Calculated properties

silicon(IV) oxide (SiO₂) in I4̄2d, lithium interstitial, in the growth limit that most favours this defect by r²SCAN with HSE06 band edges (remark: further charges may be stable) -> formation energy with Fermi level in mid gap -0.09 eV
CaCoPH in R-3m by HSE06 hybrid DFT -> calculated band gap 0.00 eV
α-oxovanadium(IV) sulfate in P4/n by r²SCAN+U+rVV10 -> elastic constant (C16) 1.4 GPa
calcium bismuth telluride (Ca₄Bi₂Te) in I4̄2d by r²SCAN+rVV10 -> mean Bader charge (Ca) 1.39 e, mean Bader charge (Bi) -1.99 e, mean Bader charge (Te) -1.57 e
Fe-In compound Fe₃In in Pm3̄m by HISS (remark: without LO-TO splitting) -> top optical phonon 241 cm-1
Y5Zr3 in Cmmm by r2SCAN meta-GGA -> permittivity at 633 nm (ε1) -3.3, permittivity at 633 nm (ε2) 17
interface between Rh₂Si and Si(111), with segregated B by r²SCAN with HSE06 band edges (remark: this method failed its lab check) -> electron barrier 0.77 eV, hole barrier 0.35 eV
cubic CdF₂(111)/tetragonal K₂HgO₂(001) heterostructure by r²SCAN+rVV10 with HSE06 band edges -> valence offset (film less substrate) -4.32 eV, conduction offset (film less substrate) -2.38 eV
cobalt rhodium arsenide (Co₃RhAs₄) in Pm by r2SCAN meta-GGA -> field gradient Vzz (Rh) -2.28 ×10²¹ V/m², field gradient's asymmetry (Rh) 0.95
barium calcium zirconium oxide (BaCa₅ZrO₈) in Immm, with the lattice vectors of BaSr₅ZrO₈ by DFT (PBEsol) (remark: doubtful) -> hole mass (harmonic mean over directions) 1.107 m_e
Y-Sc-Co-Ru compound YScCoRu in F4̄3m by r2SCAN meta-GGA -> energy of formation -0.28 eV/atom
MgGaAlTe₃Se in P1 by r²SCAN and r²SCAN+rVV10 (remark: signs depend on the cell's orientation) -> Pockels coefficient (r42) -0.47 pm/V, Pockels coefficient (r32) -0.33 pm/V, Pockels coefficient (r61) 0.32 pm/V, Pockels coefficient (r62) -0.27 pm/V, Pockels coefficient (r21) -0.23 pm/V, Pockels coefficient (r33) 0.03 pm/V
tungsten telluride (W₃Te) in Pm3̄n, with the lattice vectors of Nb₃Te by DFT (PBEsol) -> density of states within about 0.2 eV of the Fermi level 0.683 states/eV per atom
NaLi₂AgSr₂S₄ in Cm by BEEF-vdW -> energy of formation -1.50 eV/atom
LiCd₄Ge₅O₁₄(OH) in P1̄ by r2SCAN meta-GGA -> mean Bader basin volume (Li) 3.4 Å³, mean Bader basin volume (Cd) 14.7 Å³, mean Bader basin volume (Ge) 8.0 Å³, mean Bader basin volume (O) 15.2 Å³, mean Bader basin volume (H) 1.2 Å³
Zr-Al-Sn compound Zr₅Al₂Sn in I4/mcm by r2SCAN meta-GGA -> net spin moment (with spin-orbit coupling) 1.28 μB per formula unit
Mg2SiO4 in Fddd by PET-MAD-S 1.6 (machine-learned potential) -> volume 10.4 Å³/atom; vs observed: Mg2SiO4 (Pnma): volume 10.36 Å³/atom (295 K, diffraction)
Pm-3m VIr3(110) on Fm-3m Rh2P(110) by r²SCAN+rVV10 -> work of separation 4.65 J/m², shortest distance across 2.38 Å, contact potential -0.188 eV
yttrium nickel ruthenium arsenide (Y₂Ni₃RuAs₄) in P4̄m2 by r2SCAN meta-GGA -> electrons per atom (filled shells, As 4s) 1.6, band centre from the Fermi level (filled shells, As 4s) -12.24 eV, electrons per atom (filled shells, As 4p) 3.7, band centre from the Fermi level (filled shells, As 4p) -4.76 eV
hcp scandium in P6₃/mmc by revPBE -> bulk modulus 52 GPa; vs observed: bulk modulus 56.6 GPa (α, close-packed hexagonal, 300 K)
defect chalcopyrite ZnGa2Se4 in I-4 by r2SCAN meta-GGA -> elastic constant (C16) 0.7 GPa
Ti-Ru compound Ti₅Ru₃ in P4/mmm, (110) surface, 10.8 Å thick film by DFT (PBEsol) -> work function 4.39 eV
In2Ga2N3As in Pmm2, +1.2% biaxial strain in the (010) plane by PET-OMAD-S (machine-learned potential) (remark: without LO-TO splitting) -> top optical phonon 548 cm-1
hafnium zirconate (HfZrO₄) in Pc, defect pair of the hydrogen interstitial and silicon incorporated on the hafnium sublattice, long-range-ordered alloy by PBE0 -> transition level above valence band (+1/-1) 4.00 eV